c-BN, +1.2% axial strain in the [001] direction | PBEsol on HSE06 bands + SOC (remark: doubtful) | electron mobility at 300 K (along the stress): 1386 cm²/(V s) [measured: unstrained BN (F-43m): electron mobility 825 cm²/(V s) (295 K, Hall mobility, Hall effect)]